[PET-OMAD-S (machine-learned potential)] Sc4AsP3 (Pm-3m): arithmetic mean of the Voigt and Reuss shear moduli = 56.41 GPa, Hill Young's modulus EH = 138.4 GPa, highest Γ-point phonon frequency of the simulation cell = 303.5 cm-1, ΔE_mix vs. Fm-3m ScAs and Fm-3m ScP = 8.160 meV/atom, Poisson's ratio (Voigt–Reuss–Hill average) = 0.227, polycrystalline longitudinal elastic wave velocity vl = 6.401 km s⁻¹
[r2SCAN+rVV10] cubic Cs3Sb (Fm-3m): bulk modulus = 13 GPa
[r2SCAN meta-GGA] Ag3VO4 (P1): ρ = 6.03 g/cm³, formation energy ΔEcp relative to the most competing phases = 50 meV/atom, atomisation energy per atom = 4.29 eV/atom
[PBE0@PBE] delta-ZnCl2, (100)-oriented surface, 9.6 Å film: surface ionization energy = 8.60 eV
[GW (G₀W₀@PBE)] rock-salt RbCl (Fm-3m), at 0.5 GPa: computed band gap = 7.90 eV; vs expt.: RbCl (rocksalt, Fm-3m) at ambient pressure: band gap 8.2 eV (80 K, direct, Γ15(3/2)-Γ1 interband threshold, optical absorption)
[vdW-DF] WSSe, sheet, two layers, parallel, Se over S: interlayer binding energy of the bilayer = 0.247 J/m^2
[r2SCAN meta-GGA] orthorhombic InVO4: V/N = 13.6 Å^3/atom; vs expt.: volume 13.53 Å³/atom (diffraction)
[r2SCAN meta-GGA] Nb2AlC MAX phase (P63/mmc): near-Fermi-level density of states (DOS, window half-width ≈ 0.2 eV) = 0.367 states/eV per atom
[r2SCAN+U] MnAl3O6 (P1): ρ = 4.31 g/cm³, formation energy ΔEcp relative to the most competing phases = 42 meV/atom
[r2SCAN+rVV10] InI2Br (I4/mmm): ρ = 5.06 g/cm³, formation energy ΔEcp relative to the most competing phases = 155 meV/atom, atomisation energy per atom = 2.35 eV/atom
[PBE+D3(BJ)] InAl2P2As (I-4m2), -1.5% biaxial strain in the (001) plane: computed minimum vertical band gap = 1.799 eV
[r2SCAN+rVV10] PbBiO2I (I4mm): net magnetic moment μ = 0.00 Bohr magnetons per atom
[r2SCAN meta-GGA] CsAlO2 (Fd-3m): V/N = 16.8 Å^3/atom; vs expt.: volume 16.60 Å³/atom (diffraction)
[r2SCAN meta-GGA] LiCuAl2 (Fm-3m): V/N = 13.4 Å^3/atom
[GGA-PBE] La2NiS4 (I4/mmm): lattice constant a = 4.697 Å, c lattice constant = 14.72 Å, ρ = 4.751 g/cm³, mean nearest-neighbour (NN) spacing = 2.626 Å, shortest interatomic distance d_min = 2.349 Å
[DFT-LDA] GaB2N2P (P3m1): mh* (harmonic average over directions) = 0.380 m_e